compound	space group	system	observed	method	average volume per atom [Å^3/atom]
La3BiO6	I213	-	-	r2SCAN	18.2
Pt$_2$IrNiSi$_4$	#6	-	-	MACE-MPA-0 (machine-learned potential)	14.3
AgCu$_3$O$_2$	#3	-	-	MACE-MPA-0+D3(BJ) (machine-learned potential)	13.8
TiSnPtS6	P3m1	-0.8% biaxial strain in the (0001) plane	-	rev-vdW-DF2	20.3
MnP-type PtGe	Pnma	-	volume 16.08 Å³/atom (diffraction)	r2SCAN	16.4
Ba$_3$NTe	#194	-	-	r2SCAN	32.4
Ga2TeSe4	I4/m	-	-	HSE06	27.1
Mo$_2$Re$_2$S$_5$Te$_3$	#6	-	-	r2SCAN+D3(BJ)	20.4